Calculated properties

Calculations on Ag3Sn with Pb substituted for 1 of the 6 Sn atoms with r²SCAN yield a volume change on formation from the elements of -4.92 %, an enthalpy of formation from the elements of 0.000708 eV/atom and a ΔE vs. competing phases of 0.011 eV/atom.
With r²SCAN, we obtain for Fe4Ni15Sb (P4/mmm, no. 123) an energy above the ground-state hull of 19 meV atom⁻¹, an energy of cohesion of 4.66 eV atom⁻¹, an electronic DOS g(E_F) of 0.58 per eV per atom, a γ_band of 27.4 mJ/(mol K²), a D_calc of 9.07 g/cm³ and a formation energy per atom including spin-orbit coupling of -0.111 eV atom⁻¹.
With r²SCAN, we obtain for Ca3MgCu3 (P21/m) an energy above the ground-state hull of 23 meV atom⁻¹, an energy of cohesion of 2.90 eV atom⁻¹, an electronic DOS g(E_F) of 0.55 per eV per atom, a γ_band of 9.10 mJ/(mol K²) and a D_calc of 3.18 g/cm³.
Calculations on Y2MnPt4Al3 (P-4m2, no. 115) with r²SCAN yield an energy above the ground-state hull of 32 meV atom⁻¹, an energy of cohesion of 5.61 eV atom⁻¹, an electronic DOS g(E_F) of 0.54 per eV per atom, a γ_band of 12.8 mJ/(mol K²), a D_calc of 9.95 g/cm³ and a formation energy per atom including spin-orbit coupling of -1.102 eV atom⁻¹.
Calculations on a (001) slab of RuIr3Co (about 10 Å thick (on the ordered crystal's own axes), with Ni for the outermost Ir) with PBEsol+DMFT yield an electronic specific heat coefficient C_el/T of 29.170 mJ/(mol K²).
Calculations on TiPd12Ag3 (P4/mmm) with r²SCAN yield an energy above the ground-state hull of 30 meV atom⁻¹, an energy of cohesion of 4.10 eV atom⁻¹, an electronic DOS g(E_F) of 0.98 per eV per atom, a γ_band of 37.0 mJ/(mol K²) and a D_calc of 11.2 g/cm³.
With r²SCAN, we obtain for triclinic CaSi2O5 an average atomic volume at 300 K of 10.45 Å3/atom, a ρ(300 K) of 3.50 g/cm³, a bulk modulus K_0 in the static approximation of 119 GPa, an inverse compressibility at 0 K of 116 GPa, an inverse compressibility at 300 K of 115 GPa and a heat capacity at constant pressure (T = 300 K) of 128.8 J/(mol K). As measured, CaSi2O5 (C2/c) has a volume of 10.00 Å³/atom (diffraction). As measured, CaSi2O5 (titanite A2/a, C2/c) has a bulk modulus of 178.2 GPa (isothermal, A2/a phase stable above about 0.2 GPa, K' fixed at 4, high-pressure X-ray diffraction).
Calculations on V4C3S (P6_3/mmc, no. 194) with r²SCAN yield an energy above the ground-state hull of 114 meV atom⁻¹, an energy of cohesion of 6.23 eV atom⁻¹, an electronic DOS g(E_F) of 0.37 per eV per atom, a γ_band of 7.04 mJ/(mol K²) and a D_calc of 5.62 g/cm³.
With r2SCAN+U, we obtain for BaCo3O6 (C2/m, no. 12) an isochoric heat capacity C_V at T = 50 K of 23 J/(mol K), an isochoric heat capacity C_V at T = 100 K of 54 J/(mol K), an isochoric heat capacity C_V at T = 200 K of 127 J/(mol K), an isochoric heat capacity C_V at T = 298 K of 176 J/(mol K), an isochoric heat capacity C_V at T = 600 K of 227 J/(mol K) and an isochoric heat capacity C_V at T = 1000 K of 241 J/(mol K).
With PBEsol+DMFT, we obtain for the (100) surface of RhPtNi2 (I-4m2) (5.5 Å film) an electronic specific heat coefficient C_el/T of 45.16 mJ/(mol K²).
Calculations on Cu2NpI6 (C2/m) with r2SCAN+rVV10 yield an energy of cohesion of 3.12 eV atom⁻¹, an electronic DOS g(E_F) of 0.59 per eV per atom, a γ_band of 12.60 mJ/(mol K²), a D_calc of 5.54 g/cm³ and a formation energy per atom including spin-orbit coupling of -0.657 eV atom⁻¹.
Calculations on thallium bismuth sulfide (TlBiS2) (R-3m, no. 166) with r2SCAN+rVV10 yield an isochoric heat capacity C_V at T = 50 K of 50.0 J/(mol K), an isochoric heat capacity C_V at T = 100 K of 76.4 J/(mol K), an isochoric heat capacity C_V at T = 200 K of 92.4 J/(mol K), an isochoric heat capacity C_V at T = 298 K of 96.4 J/(mol K), an isochoric heat capacity C_V at T = 600 K of 98.8 J/(mol K) and an isochoric heat capacity C_V at T = 1000 K of 99.6 J/(mol K).
With r2SCAN+U, we obtain for Sr2TaVO6 (I4/m, no. 87) a lattice vibrational entropy at 50 K of 15 J/(mol K), a lattice vibrational entropy at 100 K of 58 J/(mol K), a lattice vibrational entropy at 200 K of 146 J/(mol K), a lattice vibrational entropy at 298 K of 219 J/(mol K), a lattice vibrational entropy at 600 K of 371 J/(mol K) and a lattice vibrational entropy at 1000 K of 493 J/(mol K).
Calculations on CaNi2As2 (P4/nmm) (-4.5% biaxial strain in the (001) plane, other dimensions held) with PBEsol+DMFT yield an electronic specific heat coefficient C_el/T of 7.200 mJ/(mol K²). In experiments on CaNi2As2 (I4/mmm), the Sommerfeld coefficient is 9.3 mJ/(mol K²) (from 2 to 10 K, from the heat capacity, on a single crystal).
Calculations on non-crystalline GaSeS (atomic ratio Ga:Se:S = 20:36:44) with r2SCAN+rVV10 (remark: a learned potential made the glass) yield a vibrational entropy at 300 K of 4.31 k_B per atom and a zero-point vibrational energy of 34.9 meV atom⁻¹.
With r²SCAN, we obtain for HfZrPt6 (P63/mmc) an energy above the ground-state hull of 3 meV atom⁻¹, an energy of cohesion of 6.90 eV atom⁻¹, an electronic DOS g(E_F) of 0.10 per eV per atom, a γ_band of 1.92 mJ/(mol K²), a D_calc of 18.47 g/cm³ and a formation energy per atom including spin-orbit coupling of -1.100 eV atom⁻¹.
Calculations on Ti6GaC3 (P2_1/m, no. 11) with r2SCAN+DMFT at 600 K with a fixed double counting yield a spectral weight on magnetic ions normalised to the total at the poorer edge of the DMFT energy gap, assigned 0 if there is no gap or a broad band sets it of 0.00 % and an electronic heat capacity coefficient by DMFT of 15.4 mJ/(mol K²).
With PBEsol+DMFT, we obtain for Rh2Co8Ni (C2/m, no. 12) an electronic specific heat coefficient C_el/T of 175.8 mJ/(mol K²).
Calculations on HfZrO4 (I41md) with r²SCAN yield an isochoric heat capacity C_V at T = 50 K of 16.8 J/(mol K), an isochoric heat capacity C_V at T = 100 K of 46.8 J/(mol K), an isochoric heat capacity C_V at T = 200 K of 91.8 J/(mol K), an isochoric heat capacity C_V at T = 298 K of 115.8 J/(mol K), an isochoric heat capacity C_V at T = 600 K of 139.2 J/(mol K) and an isochoric heat capacity C_V at T = 1000 K of 145.8 J/(mol K).
With r²SCAN, we obtain for TiTaFe4 (P-3m1, no. 164) an energy above the ground-state hull of 11 meV atom⁻¹, an energy of cohesion of 5.36 eV atom⁻¹, an electronic DOS g(E_F) of 0.79 per eV per atom, a γ_band of 11.22 mJ/(mol K²), a D_calc of 9.34 g/cm³ and a formation energy per atom including spin-orbit coupling of -0.142 eV atom⁻¹.
Calculations on Y2AuZn (Pm, no. 6) with r²SCAN yield an energy above the ground-state hull of 20 meV atom⁻¹, an energy of cohesion of 3.94 eV atom⁻¹, an electronic DOS g(E_F) of 0.68 per eV per atom, a γ_band of 6.44 mJ/(mol K²), a D_calc of 7.77 g/cm³ and a formation energy per atom including spin-orbit coupling of -0.678 eV atom⁻¹.
Calculations on Cs2CeV3F12 (R-3m) with r2SCAN+U yield an energy above the ground-state hull of 40 meV atom⁻¹, an electronic DOS g(E_F) of 0.12 per eV per atom, a γ_band of 5.0 mJ/(mol K²) and a D_calc of 4.26 g/cm³.
Calculations on Cs2CrSe3 (Cmcm) with r2SCAN+rVV10 yield an energy above the ground-state hull of 44 meV atom⁻¹, an energy of cohesion of 3.32 eV atom⁻¹, an electronic DOS g(E_F) of 0.41 per eV per atom, a γ_band of 5.88 mJ/(mol K²) and a D_calc of 4.64 g/cm³.
With r²SCAN, we obtain for SrCa3Ir (C2/m, no. 12) an energy above the ground-state hull of 16 meV atom⁻¹, an energy of cohesion of 3.28 eV atom⁻¹, an electronic DOS g(E_F) of 0.53 per eV per atom, a γ_band of 6.25 mJ/(mol K²), a D_calc of 3.75 g/cm³ and a formation energy per atom including spin-orbit coupling of -0.224 eV atom⁻¹.
Calculations on Pu2BrF4 (R-3m) with r2SCAN+U yield an energy above the ground-state hull of 0.0 meV atom⁻¹, an electronic DOS g(E_F) of 1.04 per eV per atom, a γ_band of 17.22 mJ/(mol K²), a D_calc of 8.79 g/cm³ and an electronic density of states N(E_F) with SO coupling of 1.20 per eV per atom.
With r²SCAN, we obtain for Ti5VGa6 (Immm) an energy above the ground-state hull of 7 meV atom⁻¹, an energy of cohesion of 4.25 eV atom⁻¹, an electronic DOS g(E_F) of 0.47 per eV per atom, a γ_band of 13.2 mJ/(mol K²) and a D_calc of 6.44 g/cm³.
With PBEsol+DMFT, we obtain for Rh2Co (C2/m, no. 12) (+1.5% uniaxial strain along [010]) an electronic specific heat coefficient C_el/T of 29.616 mJ/(mol K²).
Calculations on W2V2STe7 (P3m1, no. 156) (+2% biaxial strain in the (0001) plane, other dimensions held) with PBEsol+DMFT yield an electronic specific heat coefficient C_el/T of 39.95 mJ/(mol K²).
Calculations on L12 FeNi3 with r²SCAN yield an isochoric heat capacity C_V at T = 50 K of 12.4 J/(mol K), an isochoric heat capacity C_V at T = 100 K of 49.2 J/(mol K), an isochoric heat capacity C_V at T = 200 K of 82.0 J/(mol K), an isochoric heat capacity C_V at T = 298 K of 91.2 J/(mol K), an isochoric heat capacity C_V at T = 600 K of 97.6 J/(mol K) and an isochoric heat capacity C_V at T = 1000 K of 98.8 J/(mol K).
Calculations on BaNi2Sn2O7 (I4/mmm, no. 139) with r2SCAN+U yield a lattice vibrational entropy at 50 K of 13 J/(mol K), a lattice vibrational entropy at 100 K of 60 J/(mol K), a lattice vibrational entropy at 200 K of 163 J/(mol K), a lattice vibrational entropy at 298 K of 251 J/(mol K), a lattice vibrational entropy at 600 K of 436 J/(mol K) and a lattice vibrational entropy at 1000 K of 583 J/(mol K).
With r²SCAN, we obtain for ScFeC (Cmmm, no. 65) an energy above the ground-state hull of 161 meV atom⁻¹, an energy of cohesion of 5.68 eV atom⁻¹, an electronic DOS g(E_F) of 0.46 per eV per atom, a γ_band of 3.21 mJ/(mol K²) and a D_calc of 4.89 g/cm³.
With r²SCAN, we obtain for Ca5Al5Sn (P-6m2, no. 187) an energy above the ground-state hull of 26 meV atom⁻¹, an energy of cohesion of 3.31 eV atom⁻¹, an electronic DOS g(E_F) of 0.37 per eV per atom, a γ_band of 9.7 mJ/(mol K²), a D_calc of 2.71 g/cm³ and a formation energy per atom including spin-orbit coupling of -0.434 eV atom⁻¹.